Computed values

Task: estimate the r²SCAN result for Mg₃AgAu₆ (#11).
Answer: ⟨q_Bader⟩(Mg) 1.63 e, ⟨q_Bader⟩(Ag) 0.06 e and ⟨q_Bader⟩(Au) -0.83 e

Q: What does r²SCAN give for the (100) surface of AlTi2O5 (Cmcm)?
A: The surface energy is 1.08 J/m2.

Q: What does GGA-PBEsol give for Pd₃Sn (#59)?
A: The atomic volume is 15.7 Å^3/atom.
When Pd3Sn (Pm-3m) is measured, the volume is 15.61 Å³/atom (diffraction).

Q: What does r²SCAN give for Dy(IO₃)₃ (#14)?
A: The effective electron mass at 20° to the [101] direction is 2.5 mₑ, the electron m* (∥ b) is 3.7 mₑ and the effective electron mass at 14° to the [101̄] direction is 5.8 mₑ.

Q: What does r²SCAN give for AlB₂ (#191)?
A: The RMS Fermi velocity vF,rms is 15.27 10⁵ m/s, the a-axis plasma frequency is 8.41 eV, the plasma energy along the b direction is 8.41 eV and the ωp,c is 10.52 eV.

Task: estimate the r²SCAN result for Mg2CuAgBi2 (Pm).
Answer: 6p-projected electron count per Bi site in the occupied bands 4.3 and normalized first moment of the occupied Bi 6p projected density of states about EF -3.17 eV

Q: What does r²SCAN give for amorphous Y91Al9 oxide (remark: a learned potential made the glass)?
A: The εs is 16.656.

Q: What does r²SCAN shifted to the HSE06 gap give for NH₄CsCl₂ (#141)?
A: The photon energy at which the direct absorption coefficient reaches 1 μm⁻¹ is 5.96 eV, the theoretical energy difference ΔE (absorption onset minus band gap) is 0.13 eV, the photon energy at which the direct absorption coefficient reaches 10 μm⁻¹ is 6.71 eV, the direct optical absorption coefficient α at λ = 589 nm is 0.00 per μm and the ideal PCE at 0.5 μm absorber thickness (direct transitions only) is 0.0 %.

Task: estimate the r²SCAN result for Zr6TiPd (I4/mmm).
Answer: shear modulus 38.5 GPa, Young's modulus E 102 GPa, Poisson's ratio ν 0.33, crystal density 6.82 g/cm³, bulk modulus of elasticity 99.4 GPa and A^U 0.70

Task: estimate the r²SCAN+rVV10 result for AgC₄N₃ (#46).
Answer: magnetic moment per atom 0.00 μB per atom

Task: estimate the r²SCAN result for V₄RuAu₂ (#139).
Answer: shear modulus 77 GPa and Young's modulus E 203 GPa

Task: estimate the r²SCAN+rVV10 result for C₁₄H₂₆CoO₆ (#2).
Answer: incompressibility 13 GPa

Task: estimate the r²SCAN+rVV10 shifted to the HSE06 gap result for Ba8AgBi5 (I-4).
Answer: theoretical energy difference ΔE (absorption onset minus band gap) 0.10 eV, photon energy at which the direct absorption coefficient reaches 10 μm⁻¹ 1.45 eV, direct optical absorption coefficient α at λ = 589 nm 33 per μm and ideal PCE at 0.5 μm absorber thickness (direct transitions only) 29.5 %

Q: What does r²SCAN with spin–orbit coupling give for holes in Ag₃Sc(PO₄)₂ (#12) (remark: The holes are so heavy that they may hop rather than move in bands, which the calculation assumes)?
A: The Seebeck coefficient at 300 K and a carrier concentration of 1e+18 cm⁻³ is 780 μV K⁻¹, the Seebeck coefficient at 300 K and a carrier concentration of 1e+19 cm⁻³ is 582 μV K⁻¹, the Seebeck coefficient at 300 K and a carrier concentration of 1e+20 cm⁻³ is 384 μV K⁻¹ and the Seebeck coefficient at 300 K and a carrier concentration of 1e+21 cm⁻³ is 185 μV K⁻¹.

Q: What does r²SCAN with spin–orbit coupling give for holes in CaZn(AsO₄)F (#15)?
A: The maximum S²σ/τ at 300 K is 19 ×10¹⁰ W/(m K² s), the maximum S²σ/τ at 600 K is 30 ×10¹⁰ W/(m K² s) and the maximum S²σ/τ at 900 K is 32 ×10¹⁰ W/(m K² s).

Task: estimate the HSE06 with spin–orbit coupling result for holes in Sc2O2S (P-3m1).
Answer: Seebeck coefficient at 300 K and a carrier concentration of 1e+18 cm⁻³ 578 μV K⁻¹, Seebeck coefficient at 300 K and a carrier concentration of 1e+19 cm⁻³ 382 μV K⁻¹, Seebeck coefficient at 300 K and a carrier concentration of 1e+20 cm⁻³ 202 μV K⁻¹ and Seebeck coefficient at 300 K and a carrier concentration of 1e+21 cm⁻³ 57 μV K⁻¹

Task: estimate the r²SCAN with spin–orbit coupling result for AgMnSe₂ (#164).
Answer: magnetic anisotropy energy density -0.88 MJ/m³, magnetic anisotropy ΔE -0.44 meV per magnetic atom and total spin magnetisation (μ₀M_spin) 0.57 T

Task: estimate the r²SCAN result for the 99Ru Mössbauer effect in DyRuAsO (#129).
Answer: Ru isomer shift relative to Ru metal -0.47 mm/s, eQV_zz(Ru) 0.38 mm/s, electric field gradient (EFG) Vzz at ruthenium nuclei 4.90 ×10²¹ V/m² and asymmetry parameter η of the Ru EFG tensor 0.00

Task: estimate the r²SCAN result for BaCu₂GeSeS₃ (#1).
Answer: energy above hull (E_hull) 49 meV per atom, crystal binding energy relative to isolated atoms 4.03 eV atom⁻¹ and crystal density 4.47 g/cm³

Task: estimate the r²SCAN+rVV10 result for C₁₄H₁₅N₅O (#2).
Answer: energy above hull (E_hull) 234 meV per atom, crystal binding energy relative to isolated atoms 4.90 eV atom⁻¹ and crystal density 1.47 g/cm³

Task: estimate the r²SCAN with spin–orbit coupling result for BeCdSi₂As₄ (#82).
Answer: thermopower S (undoped, T = 900 K) -145 μV K⁻¹

Q: What does r²SCAN+rVV10 give for Th₂ReTe (#166)?
A: The magnetic moment per atom is 0.00 μB per atom.

Task: estimate the AM05 result for Zr2TiCu (P4/mmm) (remark: doubtful: it includes the strain energy of another functional's geometry).
Answer: enthalpy of formation -0.07 eV atom⁻¹

Q: What does r²SCAN+D3(BJ)-ATM give for a Va(O)⁰ center (site 2 of 4) in ZnTiNb₂O₈ (#3) (24-atom cell)?
A: The total spin magnetic moment of the cell is 2 Bohr magnetons and the highest spin moment of any atom is 0.572 Bohr magnetons.

Task: estimate the CAM-B3LYP result for a neutral Mn vacancy in H2MnAsO5 (C2/c) (36-atom cell) (remark: not the ground state).
Answer: theoretical widest DOS gap near the Fermi level EF 4.495 eV, theoretical HOMO-LUMO gap 4.495 eV, total spin magnetic moment of the cell 9 Bohr magnetons and highest spin moment of any atom 2.696 Bohr magnetons

Q: What does r²SCAN give for C15 LaOs₂ (#227)?
A: The La-5d N(EF) per eV per La atom is 0.26, the La-4f N(EF) per eV per La atom is 0.11 and the Os-5d N(EF) per eV per Os atom is 1.33.

Q: What does r²SCAN give for α-V₃S (at 300 K)?
A: The cubic anharmonic force as a percentage of the harmonic force at classical thermal displacements is 15, the % of heat-carrying phonon scattering from 4ph processes is 3 and the Wigner coherence term as a percentage of total κL is 3.

Task: estimate the r²SCAN result for an isolated Cu solute atom in TiV₃N₄ (#221) (remark: it replaces V).
Answer: solution enthalpy at the solid solubility limit 1.79 eV and relaxation volume ΔV_rel -0.7 Å³ per solute atom

Task: estimate the HSE result for a La(Al)-C(Al) pair in alpha-Al₂O₃ (#167) (remark: C_Al–La_Al(-5) can rearrange into a lower defect; C_Al–La_Al(-5) has rearranged away from the named sites; the host may rearrange around C_Al–La_Al(-5); C_Al–La_Al(-5) may not be converged).
Answer: μ_spin(q = -5) 0 Bohr magnetons

Q: What does r²SCAN give for BaSrCu2O4 (Amm2) (at 600 K)?
A: The median heat-carrier speed in the most thermally conductive direction is 2.1 km/s and the median lifetime of phonons carrying heat along the best-conducting direction is 2.2 ps.

Q: What does r²SCAN give for SmIr₂Ge₂ (#129)?
A: The a-axis resistivity at 300 K is 37 μΩ-cm and the ρ (I ∥ c) at 300 K is 160 μΩ-cm.

Q: What does r²SCAN+rVV10 with HSE06 band edges give for Tl(0001) bonded to C(001) (diamond type)?
A: The n-type Schottky barrier height is 4.26 eV.